With r2SCAN, we obtain for the lithium gadolinium cobalt hydride LiGdCoH6 (F-43m) a density of 5.08 g/cm^3, an energy relative to competing phases of -9 meV/atom, a cohesive energy per atom of 3.19 eV/atom and a N(E_F) of 0.11 per eV per atom. Calculations on Mg2ZnAsN (P4/mmm) with r2SCAN yield a net spin moment of 0.00 μB per atom. In experiments on GaAs (F-43m), the band gap is 1.42 eV (300 K, bulk). With GW (G0W0 from LDA), we obtain for zinc-blende GaAs (F-43m) a calculated E_gap of 0.99 eV. With PET-MAD-S 1.6 (machine-learned potential), we obtain for Cd4S2TeSe (P-4m2) (periodic 3/3 multilayer) a volume per atom of 28.5 A^3/atom. Calculations on BaSc2F8 (Fm-3m) with LDA yield an E_f of -3.94 eV/atom. Calculations on cubic inverse perovskite Ca3GeO with SevenNet-0+D3(BJ) (machine-learned potential) yield an E_f of -1.70 eV/atom. With r2SCAN, we obtain for aluminate sodalite Ca4Al6O12Te a calculated E_gap of 3.67 eV. Calculations on a N-on-Se substitution in sodium zinc selenide Na2ZnSe2 (Ibam) (12.5% N-doped) with PBE+D4 yield a net μ_spin per cell of 1 μB and a maximum atom-resolved spin moment of 0.868 μB. Calculations on Zr3Si7C7N3 (P3m1) with PBE yield a density of 4.38 g/cm^3, a cohesive energy per atom of 6.62 eV/atom and a N(E_F) of 0.17 per eV per atom. Calculations on Cu3Sc2GaO6 (C2/m) with PBEsol yield a G_VRH of 47.96 GPa, a Hill-averaged Young's modulus of 130.2 GPa, a Γ-point frequency of the computational cell's topmost phonon branch of 692.5 cm⁻¹, a mixing enthalpy with respect to R-3m CuGaO2 and R-3m CuScO2 of 27.69 meV/atom, a ν (Hill average) of 0.357 and a longitudinal acoustic velocity (polycrystalline average) of 6.498 km/s. Calculations on Ir2CuAl (P4/mmm) with LDA yield a calculated E_gap of 0.00 eV. Calculations on Ca2C3 (C2/m) with r2SCAN yield an ε_∞ (r2SCAN) of 6.95. Calculations on the uranium cobalt antimonide U3Co3Sb4 (I-43d) with r2SCAN yield a net spin moment of 0.30 μB per atom. With r2SCAN, we obtain for A15 Mo3Ir an incompressibility of 299 GPa. With r2SCAN, we obtain for BiGaTeO6 (P312) a volume per atom of 12.8 A^3/atom. Measurements on CaCl2 (Pnnm) find a refractive index of 1.52 (at 589 nm, 298 K). With r2SCAN, of the electrons alone, we obtain for PbCl2-type CaCl2 a linear birefringence of 0.005 and an index of refraction (n) of 1.799. With PET-OMAD-S (machine-learned potential), we obtain for the Na-Mg compound NaMg5 (P-62m) a volume per atom of 23.7 A^3/atom. Calculations on the (103) facet of potassium platinum germanide KPtGe3 (I4mm) with r2SCAN+rVV10 yield a specific surface energy of 0.77 J/m^2. With AM05, we obtain for the Ag-Au compound AgAu3 (P-3m1) a volume per atom of 16.9 A^3/atom. With HSE06@PBE, we obtain for InB7N8 (Amm2) a calculated E_gap of 2.30 eV. Calculations on K3SbTe3 (P213) with HSEsol yield a calculated minimum direct band gap of 2.43 eV, a calculated E_g (with SOC) of 2.22 eV, a density of 3.75 g/cm^3 and an energy relative to competing phases of -54 meV/atom. As measured, Ti (hcp, P63/mmc) has a Debye temperature of 420 K (determined near 4 K). With PBEsol, we obtain for face-centered cubic Ti a Debye temperature from elastic constants of 364.8 K. With r2SCAN, we obtain for Li2GeO3 (Cc) an E_f of -2.10 eV/atom. Calculations on MnClF (Pmn21) with r2SCAN yield a volume per atom of 16.7 A^3/atom. In experiments on unstrained Sr0.5Ca0.5TiO3 (alloy), the static permittivity is 236 (ceramic, at 1.2 GHz). Calculations on the strontium calcium titanium oxide SrCaTi2O6 (I-42m) ((001) biaxial strain, ε_∥ = -3.6%, ε_⊥ = 0) with r2SCAN+D3(BJ)-ATM yield a total (electronic + ionic) dielectric constant of 82.9. With r2SCAN, we obtain for the barium cobalt oxide BaCoO2 (P3121) a density of 5.73 g/cm^3, an energy relative to competing phases of 12 meV/atom and a cohesive energy per atom of 5.12 eV/atom. Calculations on KB2H7 (Cm) (no spin) with PBE yield an E_f of -0.24 eV/atom. As measured, InP (F-43m) at ambient pressure has a volume of 25.03 Å³/atom (diffraction). Calculations on ZB InP (at 3 GPa) with PBEsol yield a volume per atom of 24.3 A^3/atom. With MS2, we obtain for wurtzite CdS (+0.5% isotropic strain within the (0001) plane) a strain energy E_s of 0.314 meV/atom and a mean in-plane stress (negative in compression) of 0.426 GPa. Calculations on Mn2NiPt (I4/mmm) with PBE yield a maximum magnetic moment on an individual atom of 3.42 μB, a μ_0M of 0.00 T, a Fermi-level spin polarization magnitude of 0.0 % and a lowest energy among non-FM spin configurations, referenced to FM of -344 meV per magnetic atom. With isotropic Eliashberg theory in PBEsol, we obtain for the indium antimonide In5Sb (C2/m) a T_c (isotropic Migdal–Eliashberg) of 3.4 K. Measurements on PdCl2 (Pnnm) find a density of 4 g/cm³ (rhombic). Measurements on PdCl2 (phase not stated) find a cohesive energy of 2.83 eV per atom (heats of formation). With r2SCAN, we obtain for the palladium chloride PdCl2 (Pnnm) a density of 3.77 g/cm^3, an energy relative to competing phases of 38 meV/atom and a cohesive energy per atom of 2.86 eV/atom.